Calculated properties

1. Ba₃EuNb₂O₉ (space group P-3m1): DFT-r2SCAN Eu local moment 6.38 Bohr magnetons, Nb local moment 0.08 Bohr magnetons
2. CaMnCmTiO6 (space group Pc): r²SCAN+U Mn local moment -3.28 Bohr magnetons, Cm magnetic moment 6.38 Bohr magnetons, Ti local moment -0.04 Bohr magnetons
3. CoNNi₂Zn (space group P4/mmm): DFT-r2SCAN Co local moment 1.37 Bohr magnetons, Ni local moment 0.15 Bohr magnetons, N local moment 0.11 Bohr magnetons
4. CrO₄V (space group C2/m): r²SCAN+U Cr local moment 2.32 Bohr magnetons, V local moment 0.19 Bohr magnetons; vs expt.: CrO4V (Cmcm): ordered moment = 2.1 μB (powder, for Cr, 4.2 K, low-resolution neutron diffraction)
5. Cl₆KMoSr (space group P-31c): r²SCAN+U+rVV10 Mo local moment 2.17 Bohr magnetons
6. Cr₅Fe₇Y (space group Imm2): DFT-r2SCAN Y local moment -0.27 Bohr magnetons